PET-OMAD-S (machine-learned potential) predicts that GaCaGeH [P3m1, no. 156] has an elastic modulus C44 of 33.58 GPa, a ν_VRH of 0.244, a longitudinal sound velocity vl (polycrystalline) of 4.682 km/s, a transverse wave speed cT in a polycrystalline solid of 2.724 km/s and an elastic Debye temperature θD of 350.4 K.
PET-OMAD-S (machine-learned potential) predicts that the mercury sulfide HgS [P63mc, no. 186] has an elastic modulus C44 of 11.39 GPa, a ν_VRH of 0.394, a longitudinal sound velocity vl (polycrystalline) of 3.168 km/s, a transverse wave speed cT in a polycrystalline solid of 1.324 km/s and an elastic Debye temperature θD of 151.9 K. In the lab, HgS (cinnabar, P3121) shows a longitudinal speed of sound of 2.4 km/s and a transverse speed of sound of 1.27 km/s. In the lab, HgS (phase not stated) shows a Debye temperature of 152 K (calorimetric, extrapolated to 0 K).
PBEsol predicts that zinc-blende CdSe has an elastic modulus C44 of 22.47 GPa, a ν_VRH of 0.363, a longitudinal sound velocity vl (polycrystalline) of 3.560 km/s, a transverse wave speed cT in a polycrystalline solid of 1.651 km/s and an elastic Debye temperature θD of 182.0 K. Measurements on CdSe (P63mc) find a Poisson's ratio of 0.37, a longitudinal speed of sound of 3.68 km/s (polycrystal, 295 K, ultrasonic pulse-echo), a transverse speed of sound of 1.54 km/s (single crystal, 300 K, piezoelectrically active shear mode) and a Debye temperature of 181 K.
PBEsol predicts that Li2AuGa intermetallic [F-43m, no. 216] has an elastic modulus C44 of 59.80 GPa and a ν_VRH of 0.302.
PBEsol predicts that AlB2N2P [P3m1] (-3% biaxial strain in the (0001) plane) has an elastic modulus C44 of 42.39 GPa, an E_strained − E_unstrained of 24.72 meV atom⁻¹, an average in-plane normal stress (+ tensile, − compressive) of -12.85 GPa, a ν_VRH of 0.338, a longitudinal sound velocity vl (polycrystalline) of 10.04 km/s and a transverse wave speed cT in a polycrystalline solid of 4.969 km/s.
PET-OMAD-S (machine-learned potential) predicts that zircon-type ZrSiO4 (at 10 GPa) has an elastic modulus C44 of 107.6 GPa, a ν_VRH of 0.320, a longitudinal sound velocity vl (polycrystalline) of 9.034 km/s, a transverse wave speed cT in a polycrystalline solid of 4.646 km/s and an elastic Debye temperature θD of 708.8 K. Experimentally, ZrSiO4 (zircon, I41/amd) at ambient pressure has a C44 of 113.6 GPa (single crystal, set iii of three), a Poisson's ratio of 0.25 (298 K), a longitudinal speed of sound of 8.935 km/s (single crystal, 298 K, Hill average from single-crystal elastic constants, ultrasonic pulse), a transverse speed of sound of 4.828 km/s (single crystal, 298 K, Hill average from single-crystal elastic constants, ultrasonic pulse) and a Debye temperature of 725 K (from elastic constants).
optB88-vdW predicts that B2 AuMg [Pm-3m, no. 221] has an elastic modulus C44 of 48.02 GPa, a ħω_p (directional average) of 8.780 eV, a product of resistivity and electron mean free path, averaged over directions of 8.793 10⁻¹⁶ Ω m², a ν_VRH of 0.339, a longitudinal sound velocity vl (polycrystalline) of 3.516 km/s and a transverse wave speed cT in a polycrystalline solid of 1.735 km/s.
PET-OMAD-S (machine-learned potential) gives WAlCN [P3m1, no. 156] an elastic modulus C44 of 24.99 GPa, a ν_VRH of 0.390, a longitudinal sound velocity vl (polycrystalline) of 5.835 km/s, a transverse wave speed cT in a polycrystalline solid of 2.477 km/s and an elastic Debye temperature θD of 367.1 K.
PET-MAD-S 1.6 (machine-learned potential) gives Li2GeN2 [I4/mmm, no. 139] an elastic modulus C44 of 5.70 GPa and a ν_VRH of 0.338.
RPBE predicts that Sn2GeSi [P-4m2] has an elastic modulus C44 of 38.33 GPa, a ν_VRH of 0.225, an empirical Vickers hardness estimate of 4.725 GPa, a longitudinal sound velocity vl (polycrystalline) of 4.317 km/s, a transverse wave speed cT in a polycrystalline solid of 2.573 km/s and an elastic Debye temperature θD of 273.8 K.
PET-OMAD-S (machine-learned potential) predicts that NbMo2 intermetallic [P-3m1, no. 164] has an elastic modulus C44 of 91.71 GPa, a ν_VRH of 0.349, a longitudinal sound velocity vl (polycrystalline) of 5.726 km/s, a transverse wave speed cT in a polycrystalline solid of 2.758 km/s and an elastic Debye temperature θD of 366.6 K.
PBEsol predicts that rock-salt MgO (at 1.5 GPa) has an elastic modulus C44 of 145.7 GPa, a ν_VRH of 0.189, a longitudinal sound velocity vl (polycrystalline) of 9.639 km/s, a transverse wave speed cT in a polycrystalline solid of 5.969 km/s and an elastic Debye temperature θD of 932.5 K. Experiment gives MgO (Fm-3m) at ambient pressure a Poisson's ratio of 0.18 (295 K, Voigt-Reuss-Hill average of measured elastic constants) and a longitudinal speed of sound of 9.32 km/s (293 K). Experiment gives MgO (periclase, Fm-3m) at ambient pressure a transverse speed of sound of 5.964 km/s (polycrystal, 307.6 K) and a Debye temperature of 936 K (298 K, from elastic constants, from room-temperature elastic moduli). Experiment gives MgO (rock-salt, Fm-3m) at ambient pressure a C44 of 154.6 GPa (single crystal, 293 K).
MACE-MPA-0 (machine-learned potential) predicts that the niobium molybdenum nitride NbMo3N4 [P-6m2, no. 187] has an elastic modulus C44 of 177.4 GPa, a ν_VRH of 0.288, a longitudinal sound velocity vl (polycrystalline) of 8.592 km/s, a transverse wave speed cT in a polycrystalline solid of 4.690 km/s and an elastic Debye temperature θD of 717.0 K.
WC gives the indium sulfide In2S3 [R-3c, no. 167] an elastic modulus C44 of 18.66 GPa, a ν_VRH of 0.361, a longitudinal sound velocity vl (polycrystalline) of 4.767 km/s, a transverse wave speed cT in a polycrystalline solid of 2.223 km/s and an elastic Debye temperature θD of 264.2 K.
PBEsol predicts that PdS [P42/mmc] has an elastic modulus C44 of 12.71 GPa, a ν_VRH of 0.417, a longitudinal sound velocity vl (polycrystalline) of 4.770 km/s, a transverse wave speed cT in a polycrystalline solid of 1.796 km/s and an elastic Debye temperature θD of 229.9 K.
PBE predicts that fluorite-type Al2Cu [Fm-3m, no. 225] has an elastic modulus C44 of 61.73 GPa, a ν_VRH of 0.264, a longitudinal sound velocity vl (polycrystalline) of 6.470 km/s, a transverse wave speed cT in a polycrystalline solid of 3.664 km/s and an elastic Debye temperature θD of 479.9 K. In experiments on Al2Cu (I4/mcm), the Poisson's ratio is 0.34 and the Debye temperature is 402 K (single crystal, from elastic constants, pulse-echo-overlap elastic constants at 4.2 K).